Simulation summary

Within r2SCAN, Nb5Pd4P4 [I4/m] is found to have a cell volume per atom of 15.0 Å3/atom. Measurements on it find a volume of 14.86 Å³/atom (295 K, diffraction). Fe2RuCl6 [C2/m] was studied in r²SCAN+rVV10, where its cell volume per atom equals 20.5 Å3/atom.